DFT results

C28H32N2Si2 [No. 2]
functional: r²SCAN+rVV10
elastic constant (C24): -8.2 GPa
elastic constant (C25): 4.7 GPa
elastic constant (C26): -7.5 GPa
elastic constant (C34): -1.3 GPa
elastic constant (C35): -1.1 GPa
elastic constant (C36): -2.4 GPa

Cs2Ni3S4 [Fmmm], at 300 K
functional: r2SCAN
frequency below which heat is carried in 100 nm grains (50%): 101 cm-1
frequency below which heat is carried in 100 nm grains (90%): 182 cm-1

ScNi12Sn3 [No. 123]
functional: r2SCAN
mean Bader basin volume (Sc): 9.3 Å³
mean Bader basin volume (Ni): 12.2 Å³
mean Bader basin volume (Sn): 14.7 Å³

ordered W0.5Mo0.5Pt2 [No. 123], uniaxially strained by +1.6% along [001]
functional: SevenNet-l3i5 (machine-learned potential)
lowest optical phonon at the zone centre (negative if imaginary): 39.61 cm⁻¹

orthorhombic CaAg(010)/cubic ZrO2(111)
functional: r²SCAN+rVV10
shortest distance across: 2.17 Å
interface dipole: -0.51 eV

Pd7Au [No. 225]
functional: r2SCAN
shear modulus: 53.5 GPa
Young's modulus: 146 GPa
Poisson ratio: 0.36
density: 12.8 g/cm³
hydrostatic bulk modulus: 179 GPa
universal anisotropy index: 1.1

Fe3Pt7 [C2/m]
functional: r2SCAN
plasma frequency: 3.64 eV
rms Fermi velocity: 3.69 ×10⁵ m/s
resistivity times mean free path: 17.5 ×10⁻¹⁶ Ω m²
lowest plasma frequency: 3.36 eV
highest plasma frequency: 4.05 eV
resistivity times mean free path along best axis: 15.6 ×10⁻¹⁶ Ω m²

CaBiO(CO3)F [No. 54], oxygen-site vacancy (V_O), 4d site at (0.25, 0, 0.0)
functional: HSE06
remark: further charges may be stable; The perfect crystal gains by a distortion that a defect or a carrier set off in another calculation, so it is probably unstable at 0 K, and these numbers are for the undistorted form
transition level above valence band (+2/0): 2.88 eV
transition level below conduction band (+2/0): 1.16 eV

Ti2TaNbC3 [R3m], neutral Nb interstitial, 28-atom cell, from the pure elements
functional: WC
remark: doubtful: it includes the strain energy of another functional's geometry
formation energy: 4.8 eV

La3CoIn [No. 1]
functional: r2SCAN
magnetic moment: 0.0 μB/atom

Rb2CO3 [No. 14]
functional: MS2
volume: 18 Å³/atom
experiment: volume = 17.97 Å³/atom (diffraction)

Pt2B [No. 58]
functional: PBEsol
remark: without LO-TO splitting
highest zone-center phonon: 604 cm-1

Y3ScO6 [No. 206]
functional: r²SCAN+U ΔSCF, scaled to measurement
estimated energy of Ce³⁺'s lowest 4f-5d absorption: 2.49 eV

C [No. 227], uniaxially strained by -1.2% along [111]
functional: PBEsol
lowest optical phonon at the zone centre (negative if imaginary): 1309 cm⁻¹
mean electronic relative permittivity: 5.782
long-wavelength refractive index (mean over directions): 2.405
birefringence (extraordinary less ordinary index): -0.027
experiment: unstrained C (diamond, Fd-3m): electronic permittivity = 5.5, refractive index = 2.4 (visible); unstrained C (graphite, P63/mmc): size of the birefringence = 0.5 (single crystal)

MgCuAs [No. 129]
functional: HSE06 with spin–orbit coupling
undoped Seebeck coefficient with scattering by density of states (300 K): 236 μV/K
undoped Seebeck coefficient with scattering by density of states (600 K): 95 μV/K
undoped Seebeck coefficient with scattering by density of states (900 K): 50 μV/K

K3SbS4 [Cmc21]
functional: rev-vdW-DF2
formation energy: -1.0 eV/atom

Ni3Ge4 [No. 12], (001)-oriented surface, NiGe termination above Ge
functional: r2SCAN
tensile surface stress averaged over directions: 0.5 N/m

Laves phase U2Fe3Ge, (10-10)-oriented surface, 2 Ge termination above 2 Fe and, on the other side, 2 Fe termination above U2Fe
functional: r2SCAN
mean surface energy: 1.86 J/m²
mean tensile surface stress averaged over directions: 0.5 N/m

Mg2CuAgSb2 [No. 120], temperature: 300
functional: Boltzmann equation in the hybrid HSE06
remark: k-mesh untested
mean lattice thermal conductivity at 300 K by the Boltzmann equation in HSE06: 0.88 W/(m K)
lattice thermal conductivity in its worst direction at 300 K by the Boltzmann equation in HSE06: 0.85 W/(m K)
ratio of the best direction's lattice thermal conductivity to the worst's at 300 K by the Boltzmann equation in HSE06: 1.05

Cu2CoGaO4 [P-3m1]
functional: r²SCAN+U
electrons per atom (filled shells, Cu 3d): 9.6
band centre from the valence band top (filled shells, Cu 3d): -1.69 eV
electrons per atom (filled shells, Co 3d): 7.2
band centre from the valence band top (filled shells, Co 3d): -2.96 eV
electrons per atom (filled shells, Ga 4s): 0.5
band centre from the valence band top (filled shells, Ga 4s): -7.69 eV

BaSm2Te4 [No. 62]
functional: r²SCAN+rVV10
nearest neighbours (Sm–Te): 3.09 Å
nearest neighbours (Ba–Te): 3.55 Å

ZrFeP [No. 189], treated as non-magnetic
functional: r2SCAN
formation energy: -0.9 eV/atom

Cu12Sb4S13 tetrahedrite
functional: r2SCAN
colour CIELAB (L*): 64
colour CIELAB (a*): -2
colour CIELAB (b*): -2
colour CIELAB (C*): 4

Cd3CaO4 [Cmmm], +0.5% biaxial strain in the (001) plane
functional: B1WC
calculated band gap: 1.4 eV

amorphous Al-Mg-La-O (cation ratio Al:Mg:La = 75:19:6)
functional: r²SCAN+rVV10
remark: a learned potential made the glass
electronic dielectric constant: 2.93
static dielectric constant: 9.65

Cd5HgTe6 [No. 1], bismuth atom occupying a cadmium lattice site (Bi_Cd) (site 4 of 5), 1 of 10 replaced
functional: r2SCAN
remark: doubtful
substitution energy: 2.2 eV

Ca2CdP2 [Cmc21]
functional: r²SCAN with spin–orbit coupling
undoped Seebeck coefficient (900 K): -159 μV/K

antiperovskite Tm3InN
functional: r2SCAN
states at the Fermi level: 0.37 per eV per atom

HgTeO3 [No. 2], hole-type charge carriers
functional: HSE06 with spin–orbit coupling
Seebeck coefficient at 300 K (doping 1e+18 per cm³): 606 μV/K
Seebeck coefficient at 300 K (doping 1e+19 per cm³): 409 μV/K
Seebeck coefficient at 300 K (doping 1e+20 per cm³): 218 μV/K
Seebeck coefficient at 300 K (doping 1e+21 per cm³): 71 μV/K

Rb3Tl2Br9 [No. 164]
functional: r²SCAN+rVV10
distance to the next valence band: 0.00 eV

YCu2 [No. 74], (011)-oriented surface
functional: r2SCAN
surface energy: 1.2 J/m2

KFeCl3 [No. 62]
functional: r²SCAN+U
shear modulus: 14.0 GPa
Young's modulus: 35.5 GPa
Poisson ratio: 0.27
density: 2.80 g/cm³
hydrostatic bulk modulus: 25.3 GPa
universal anisotropy index: 0.50